We ran a calculation of effective masses (r2SCAN on HSE06's structure, without spin-orbit coupling) on hexagonal ordered Ba₀.₅Sr₀.₅O [P6₃/mmc] and found that its r2SCAN-calculated average m_h* is 1.25 m_0, its DOS effective mass of electrons m_de is 1.59 m_0, its electron effective mass in the lightest direction is 0.61 m_0, its electron effective mass in the heaviest direction is 0.74 m_0, its energy separation to the next conduction band at the CBM is 1.08 eV and its valence-band DOS effective mass is 1.43 m_0.
We ran r2SCAN meta-GGA on LuCo4In [F-43m] and found that its largest site-resolved magnetic moment is 1.83 μ_B, its μ_0M_s is 0.87 T, its magnitude of the spin polarization at the Fermi level is 57 % and its energy advantage of parallel spin alignment over the best alternative arrangement is 43 meV per magnetic atom. Experiment gives LuCo4In (F-43m) a saturation moment per atom of 0.5717 μB (single crystal, 5 K, SQUID magnetometry).